[DFT (PBE)] FeNbRuSc in P4mm, tetragonal (remark: doubtful): largest single-site spin moment (m_max) = 0.394 μB
[DFT (PBE)] manganese phosphorus trisulfide in C2/m, monoclinic: largest single-site spin moment (m_max) = 4.084 μB [experimental value: ordered moment = 4.43 μB (for Mn, by neutron diffraction)]
[DFT (PBEsol)] CrTaO4 in I41md, +3% biaxial strain in the (001) plane: largest single-site spin moment (m_max) = 2.744 μB, strain energy per atom = 21.95 meV per atom, average in-plane normal stress (+ tensile, − compressive) = 10.86 GPa
[DFT (PBEsol)] F2FeO2Sb in C2/c, monoclinic, (100) biaxial strain, ε∥ = +2%, ε⊥ = 0: largest single-site spin moment (m_max) = 3.730 μB, strain energy per atom = 3.905 meV per atom, average in-plane normal stress (+ tensile, − compressive) = 2.720 GPa
[PBE+U] Cu2F7MnTl in C2/c, monoclinic: largest single-site spin moment (m_max) = 4.590 μB
[DFT (PBEsol)] NiO in R-3m: largest single-site spin moment (m_max) = 1.266 μB [experimental value: ordered moment = 2 μB (rhombohedral, for Ni, neutron diffraction)]
[DFT (PBE)] GeO8Ti2V in Cmm2, orthorhombic: largest single-site spin moment (m_max) = 0.882 μB
[rev-vdW-DF2] cobalt(II) bromide, 2D slab, 180°-twisted bilayer with Br directly above non-interfacial Br: largest single-site spin moment (m_max) = 2.424 μB
[DFT (PBE)] Sr2Mn17C3 in R-3m: largest single-site spin moment (m_max) = 2.030 μB
[vdW-DF-cx] rutile NiF2 in P42/mnm: largest single-site spin moment (m_max) = 1.590 μB [experimental value: ordered moment = 1.99 μB (rutile, powder, for Ni, neutron diffraction)]
[PBE+U] Gd6Ni13Cd4 in Im-3m: largest single-site spin moment (m_max) = 6.930 μB
[PBE+U] TlFeInO3 in Pnma: largest single-site spin moment (m_max) = 4.240 μB
[DFT (PBE)] Fe6La12Mg in Immm, orthorhombic: largest single-site spin moment (m_max) = 1.500 μB
[HSE06+D3(BJ)] Li2VAlO4 in Pmmn, (100) surface, 10.1 Å film: largest single-site spin moment (m_max) = 1.473 μB
[DFT (PBE)] CdMnS2 in P3m1, trigonal: largest single-site spin moment (m_max) = 4.233 μB
[PBE+U] F9LiNi2Pb in C2/c, monoclinic: largest single-site spin moment (m_max) = 1.830 μB